Calculated properties

r2SCAN+U+rVV10 and HSE06 gives Ca3Fe2O5Cl2 (space group I4/mmm) (remark: has imaginary modes) an electronic permittivity of 4.15, a refractive index of 2.04, a birefringence of 0.092, a reflectance below the gap of 0.117, an electronic polarisability of 20.8 Å³ per formula unit and a highest polar longitudinal frequency of 819 cm-1.
DFT (r2SCAN) predicts that the (001) surface plane of Y-Ni-Ga compound Y2Ni2Ga (space group Immm, no. 71) (Y termination above Ni2Ga) has an outer atoms move out from slab middle (Y) of -0.16 Å.
DFT (r2SCAN) gives the (100) surface plane of CaTi2F10 (calcium titanium fluoride) (space group C2, no. 5) (2 F termination above CaTi2F6) a filled surface states above valence top of 0.21 eV and a tensile surface stress averaged over directions of 0.3 N/m.
DFT (r2SCAN) predicts that ZnSnAsP (space group I212121) (at 300 K) has a frequency below which heat is carried in 100 nm grains (50%) of 61 cm-1 and a frequency below which heat is carried in 100 nm grains (90%) of 119 cm-1.
DFT (r2SCAN) gives YbP5O14 (space group C2/c, no. 15) a distance to the next valence band of its spin of 0.00 eV and a distance to the valence top of the other spin of 0.19 eV.
DFT (r2SCAN) predicts that Nb3Te4 (niobium telluride) (space group P63/m, no. 176) has a bulk modulus of 62 GPa. In the lab, it shows a bulk modulus of 70 GPa (synchrotron powder X-ray diffraction in a diamond anvil cell).
DFT (r2SCAN) predicts that TbMoB4 (terbium molybdenum boride) (space group Pbam, no. 55) has an elastic constant (C44) of 214 GPa, an elastic constant (C55) of 211 GPa and an elastic constant (C66) of 215 GPa.
DFT (r2SCAN) predicts that the (11-20) surface plane of Ba-Au compound Ba3Au (space group R-3m, no. 166) (6.9 Å thick layer) has a surface energy of 0.41 J/m².
DFT (r2SCAN) predicts that BaRhTaO6 (barium rhodium tantalum oxide) (space group P312, no. 149) has a nearest neighbours (Rh–O) of 1.96 Å, a nearest neighbours (Ta–O) of 1.99 Å and a nearest neighbours (Ba–O) of 2.70 Å.
hybrid DFT (HSE06) gives SeS2 (space group C2, no. 5) an electronic permittivity of 5.36, a refractive index of 2.31, a birefringence of 0.939, a reflectance below the gap of 0.157 and an electronic polarisability of 11.5 Å³ per formula unit.
DFT (r2SCAN) predicts that Nb5Mo (space group Cmmm) has an elastic constant (C11) of 211 GPa, an elastic constant (C12) of 195 GPa, an elastic constant (C13) of 156 GPa, an elastic constant (C22) of 225 GPa, an elastic constant (C23) of 138 GPa and an elastic constant (C33) of 269 GPa.
r2SCAN+rVV10 gives C28H20Cl8N4O10 (space group P-1, no. 2) a mean Bader charge (C) of 0.15 e, a mean Bader charge (H) of 0.10 e, a mean Bader charge (O) of -0.61 e, a mean Bader charge (N) of 0.37 e and a mean Bader charge (Cl) of -0.19 e.
r2SCAN+rVV10 gives K4SnS4 (potassium tin sulfide) (space group P21, no. 4) (spin-unpolarized) a calculated band gap of 2.73 eV.
r2SCAN+rVV10 predicts that Y3BiSe2 (yttrium bismuth selenide) (space group P-3m1, no. 164) has a formation energy of -1.72 eV per atom.
DFT (PBEsol) gives the Sr-Al-Ga compound SrAlGa4 (space group P6/mmm, no. 191) (fixed SrMgGa4 cell) a density of states within about 0.2 eV of the Fermi level of 0.339 states/eV per atom, a Drude plasma energy (mean over directions) of 6.543 eV, a Drude plasma energy (in the basal plane) of 7.401 eV, a Drude plasma energy (along c) of 4.348 eV, a resistivity times mean free path, ρλ (mean over directions) of 12.01 10⁻¹⁶ Ω m² and a resistivity times mean free path, ρλ (in the basal plane) of 9.818 10⁻¹⁶ Ω m².
r2SCAN with spin–orbit coupling gives electrons in ZnSb2O6 (space group P42/mnm) a Seebeck coefficient at 300 K (doping 1e+18 per cm³) of -317 μV/K, a Seebeck coefficient at 300 K (doping 1e+19 per cm³) of -138 μV/K and a Seebeck coefficient at 300 K (doping 1e+20 per cm³) of -37 μV/K.